formula & method & volume of the conventional unit cell [Å³] \\
\hline
Cr (bcc, Im-3m, 2 atoms per cell, X-ray diffraction) & experiment & 23.99 \\
BaLi2SiO4 (P63cm, Z = 6, 298 K, diffraction) & experiment & 602.4 \\